formula  space group  system  lab value  functional  remark  result
Cs3PmPr2S6  C2/m  cesium antisite on the praseodymium site (Cs(Pr))  -  r2SCAN+rVV10 with HSE06 band edges  further charges may be stable  zero-phonon line energy E_ZPL for capture of an electron by the defect with charge -1 1.90 eV; lattice reorganization energy λ (e⁻ capture, initial q = -1) 0.52 eV; ⟨ħω⟩ (e⁻ capture, initial q = -1) 20 meV; lower bound to the Huang-Rhys S factor for electron capture at a centre in charge state -1 26.8; classical electron capture barrier for charge state -1 0.90 eV; emission maximum assuming radiative electron capture by a center of charge -1 1.38 eV
α-B6O  -  -  volume 7.34 Å³/atom (diffraction)  PBEsol  -  atomic volume 7 A^3/atom